Calculations on monoclinic ordered MoSSe0.5Te0.5 (space group Pm) with HSE06+D3(BJ) (remark: doubtful: it includes the strain energy of another functional's geometry) yield a ΔHf of -0.77 eV per atom. Calculations on monoclinic TlBSe2S (space group Cc) with r²SCAN+rVV10 yield a ΔHf of -0.38 eV per atom. Calculations on IrGa3 (space group Imm2) with DFT (r2SCAN) yield a ΔHf of -0.33 eV per atom. When IrGa3 (P42/mnm) is measured, the formation enthalpy is -0.427 eV/atom (298 K, direct synthesis calorimetry). Calculations on La5O4(TeO3)2I3 (space group C2/m) with DFT (r2SCAN) yield a ΔHf of -2.73 eV per atom.